NiTcSi₁₄N₃₂ (P-1, triclinic)
functional: DFT (r2SCAN)
density ρ: 4.61 g/cm³
decomposition energy (negative if stable): 417 meV per atom
cohesion energy: 5.25 eV atom⁻¹

La₃GdZr₄O₁₄ (R-3m, rhombohedral)
functional: DFT (r2SCAN)
V_zz at the La nucleus: -13.8 ×10²¹ V/m²
EFG asymmetry parameter η at the La site: 0.11
size of the La NMR quadrupolar coupling C_Q: 69.0 MHz
highest-frequency La NQR line: 14.8 MHz
V_zz at the Gd nucleus: -28.3 ×10²¹ V/m²
EFG asymmetry parameter η at the Gd site: 0.00

lithium hydride (R3m, rhombohedral), -3% biaxial strain in the (0001) plane
functional: PET-MAD-S 1.6 (machine-learned potential)
average volume per atom: 8 Å^3/atom
experiment: unstrained LiH (Fm-3m): volume 8.45 Å³/atom (diffraction)

Ca₄TaNbN₆ (C2, monoclinic)
functional: r2SCAN+rVV10
E_f: -1.5 eV atom⁻¹

chromium aluminum carbide MAX phase (P6₃/mmc, hexagonal)
functional: rVV10
E_f: -0.1 eV atom⁻¹

K₂ScSbTe₄ (P2/m, monoclinic), neutral point defect Sc_{Sb}, 32-atom cell, from the pure elements
functional: SevenNet-0 (machine-learned potential)
defect formation enthalpy ΔH_f: -3.0 eV

C₁₆H₁₂CoN₈ (P-1, triclinic)
functional: r2SCAN+rVV10
mean Co Bader volume: 9.1 Å^3
mean C Bader volume: 10.0 Å^3
mean N Bader volume: 16.9 Å^3
mean H Bader volume: 5.6 Å^3

BaFe₂SbAs (I4mm, tetragonal), on the lattice of BaMn2SbAs
functional: DFT (PBEsol)
total magnetic moment per atom: 0.2 μB/atom

LaCoCuGe2 (I-4m2)
functional: DFT (r2SCAN)
ρλ along the worst axis: 17.8 ×10⁻¹⁶ Ω m²
transport spin polarisation: 35 %

ytterbium borate (R-3c, rhombohedral)
functional: hybrid DFT (HSE06)
calculated band gap: 4.5 eV

Sr2Cu2AsP (P-6m2)
functional: hybrid DFT (HSE06)
calculated lowest direct bandgap: 0.96 eV
calculated band gap with SOC: 0.37 eV
calculated E_g^dir (with SOC): 0.93 eV

La₄Sb₂O (I4/mmm, tetragonal)
functional: r2SCAN+rVV10
E_f: -1.7 eV atom⁻¹

YScZr2 (Amm2)
functional: DFT (r2SCAN)
E_f: 0.0 eV atom⁻¹

Y₄Co₂Pt₂BC (I4/mmm, tetragonal)
functional: DFT (LDA)
remark: doubtful: it includes the strain energy of another functional's geometry
ΔE_mix vs. P4/mmm Y₂CoPtC and P4/mmm Y₂CoPtB: 4.909 meV per atom

FeNi₆Pd (P4/mmm, tetragonal)
functional: r2SCAN+SOC
orbital magnetic moment of palladium with spins along c: 0.031 μB
orbital moment of Pd for a-axis magnetisation: 0.022 μB

NpTiCl₆ (C2/m, monoclinic)
functional: r2SCAN+U+rVV10 shifted to the HSE06 gap
calculated excess of the optical onset over the energy gap: 0.11 eV
absorption threshold for vertical transitions at α = 10 μm⁻¹: 2.27 eV
α_dir(589 nm): 0.00 per μm
ideal solar cell efficiency for a 0.5 μm thick absorber with direct absorption only: 16.8 %

CeIrIn5 (P4/mmm)
functional: DFT (r2SCAN)
NN Ir–In separation: 2.77 angstrom
NN In–In separation: 2.94 angstrom
NN Ce–In separation: 3.28 angstrom

La2ScGaO6 (P21/c), at 300 K
functional: DFT (r2SCAN)
100 × F_cubic/F_harmonic at classical thermal displacements: 14
percentage contribution of four-phonon processes to the scattering of heat-carrying phonons: 5
tunnelling contribution as a percentage of thermal conductivity: 10

cubic hafnium pyrovanadate (Pa-3, cubic), point defect F_{O}, site 24d at 0.06 0.7 0.41
functional: hybrid DFT (HSE06)
remark: further charges may be stable
(0/+1) donor level above the valence band: 2.86 eV
(0/+1) donor level below the conduction band: 1.29 eV

SrRu4Sb12 (Im-3), (100) surface, ending in SrSb4 over 4 Sb
functional: DFT (r2SCAN)
work function: 4.2 eV

MoPd₂Au (R-3m, rhombohedral)
functional: DFT (r2SCAN)
density of states at the Fermi level: 1.00 per eV per atom

lithium orthoniobate (I4/mmm, tetragonal), +1.5% biaxial strain in the (110) plane
functional: TM
average volume per atom: 9 Å^3/atom
experiment: unstrained Li3NbO4 (C2/m): volume 9.39 Å³/atom (20 K, diffraction)

La₂ScAg (P4mm, tetragonal)
functional: DFT (PBEsol)
E_f: -0.1 eV atom⁻¹

film of CoAl(110) on β-YF3-structured YF₃(111)
functional: r2SCAN+rVV10
equilibrium interfacial distance d_0: 1.93 angstrom